- AuGaS2 [Pc]: r²SCAN shifted to the HSE06 gap RI (long-wavelength limit) 2.63, optical dielectric constant 6.90, n(589 nm) 2.87, long-wavelength refractive-index anisotropy 0.087, refractive-index anisotropy at 589 nm 0.161, photon energy at which the direct absorption coefficient reaches 1 μm⁻¹ 2.51 eV
- CdZn3SeTe3 [R3m]: PBEsol lowest q = 0 optical phonon frequency ν_opt (minus sign if imaginary) 29.88 1/cm
- Sc3Mg12Zr [P4/mmm]: r2SCAN average Bader volume of Sc 18.3 Å³, average Bader volume of Mg 20.2 Å³, average Bader volume of Zr 64.5 Å³
- Mo2S3 on β-Ga2O3(100): r²SCAN with HSE06 band edges (remark: this method failed its lab check) electron Schottky barrier 2.23 eV, hole Schottky barrier 1.95 eV
- Tl2PtTe3O12 [R-3m]: r2SCAN E_f -0.97 eV/atom
- Ca3TlN [Pm-3m], neutral point defect Vac_N, 40-atom supercell: r2SCAN density of states within about 0.4 eV of the Fermi energy 0.649 states/eV per atom
- Ca3P2 [P-3m1]: r²SCAN+rVV10 occupation n_3p per P atom 5.0, VBM-referenced center of mass of the occupied P 3p partial DOS -1.33 eV
- Ir2CoNi [I-4m2]: HSE06 density of states within about 0.4 eV of the Fermi energy 0.735 states/eV per atom
- a-Si0.5Ti0.5O1.71N0.19 deposited on 4H-SiC: r²SCAN with hybrid band edges (remark: a learned potential made the glass; this method failed a lab check: barrier for electrons) conduction-band offset ΔEc (insulator relative to the semiconductor) 0.677 eV
- Fe3Al2Si4 [Cmcm]: BLYP cell parameter a 3.680 Å, b-axis length 12.400 Å, unit cell dimension c 10.261 Å [expt.: a = 3.669, b = 12.385, c = 10.147 Å (293 K, diffraction, on the paper's own axes)]
- Ni6Cu5Si [Cmmm]: r2SCAN Im ε_inter at ħω = 0.5 eV 70, Im ε_inter at ħω = 0.75 eV 55, Im ε_inter at ħω = 1 eV 49, Im ε_inter at ħω = 1.25 eV 38, Im ε_inter at ħω = 1.5 eV 27, Im ε_inter at ħω = 2 eV 17
- HgCdSeS [R3m], point defect Hg_Cd, under the most favorable growth conditions for the defect: r²SCAN+rVV10 with HSE06 band edges formation energy with the Fermi level at midgap 0.02 eV